TaRhO4 [Cmmm] was studied in r²SCAN, where its cell volume per atom equals 11.2 Å³/atom.

Within r²SCAN, SmScRu2Si2 [P4/nmm] is found to have a cell volume per atom of 18.8 Å³/atom.

CaPdAlSi2 [I-4m2] was studied in r2SCAN+SOC, where its cell volume per atom equals 17.5 Å³/atom.

Within r2SCAN+rVV10, BaZnOTe [P63mc] is found to have a cell volume per atom of 25.3 Å³/atom.

Within r2SCAN+rVV10, Sn2ScNaCl8 [P2/m] is found to have a cell volume per atom of 27.2 Å³/atom.

GaCl3 [P-1] (at 2 GPa) was studied in rev-vdW-DF2, where its cell volume per atom equals 23.5 Å³/atom. Experimentally, GaCl3 (C2/m) at ambient pressure has a volume of 29.31 Å³/atom (diffraction).

1T-PdTe2 was studied in GGA-PBEsol, where its cell volume per atom equals 23.9 Å³/atom. Experimentally, it has a volume of 23.90 Å³/atom (113 K, diffraction).

Within r2SCAN+rVV10, InPt2Hf2Sb [I-42d] is found to have a cell volume per atom of 21.1 Å³/atom.